Calculated properties

r²SCAN+U predicts that NiTiTeO₆ in R3, no. 146 has a V/N of 11.2 Å³ per atom.
HSE06 gives La3AcAl4O12 in R-3c a V/N of 11.0 Å³ per atom.
r²SCAN+U predicts that orthorhombic NaMg$_{2}$TiF$_{8}$ in Cmmm, #65 has a V/N of 11.9 Å³ per atom.
r²SCAN+U gives rhombohedral Rb$_{2}$Co$_{3}$AcF$_{12}$ in R-3, #148 a V/N of 15.4 Å³ per atom.
PBEsol gives hexagonal NaAlNH in P6$_{3}$mc, #186 a V/N of 11.3 Å³ per atom.
r²SCAN+rVV10 predicts that monoclinic Hf$_{3}$MoAs$_{6}$ in P2$_{1}$/m, #11 (no spin) has a V/N of 18.5 Å³ per atom.
r²SCAN predicts that ScTiNi4Al2 in P4/mmm has a V/N of 13.0 Å³ per atom.
r²SCAN+rVV10 predicts that orthorhombic Cs$_{2}$KTlAs$_{2}$ in Ibam, #72 has a V/N of 36.7 Å³ per atom.
PBEsol gives cubic Hf$_{3}$ZrO$_{8}$ in P-43m, #215 a V/N of 10.7 Å³ per atom.
r²SCAN+rVV10 gives monoclinic NbSTe in Cm, #8 (at 3 GPa) a V/N of 22.3 Å³ per atom.
r²SCAN gives rhombohedral PaVCo$_{2}$H$_{6}$ in R-3m, #166 a V/N of 7.8 Å³ per atom.
rVV10 predicts that monoclinic C$_{12}$H$_{4}$Cl$_{4}$S$_{4}$ in P2$_{1}$/c, #14 (at 3 GPa) has a V/N of 12.8 Å³ per atom. Experimentally, C12H4Cl4S4 (P21/c) at ambient pressure has a volume of 14.94 Å³/atom (123 K, diffraction).
r²SCAN predicts that NbIr2B2 in C2/m has a V/N of 12.3 Å³ per atom.
r²SCAN gives Tm3InS6 in Pnnm a V/N of 20.6 Å³ per atom.
PBEsol gives orthorhombic BaAg$_{2}$HfSe$_{4}$ in I222, #23 a V/N of 26.9 Å³ per atom.
WC predicts that CdHgZn2S4 in Pm has a V/N of 21.9 Å³ per atom.